Calculated properties

| formula | space group | functional | calculated direct band gap [eV] | expt. |
|---|---|---|---|---|
| MgHfN2 | R-3m | hybrid DFT (HSE06) | 3.482 | - |
| orthorhombic tridymite (SiO2) | C2221 | PBEsol0 | 8.172 | SiO2 (P42/mnm): optical gap = 8.75 eV (single crystal, 290 K, optical absorption threshold) |
| TiS2 | R-3m, no. 166 | hybrid DFT (HSE06) | 1.157 | - |
| zinc-blende GaN | F-43m, no. 216 | DFT-LDA | 1.773 | band gap = 3.3 eV (zincblende, low temperature) |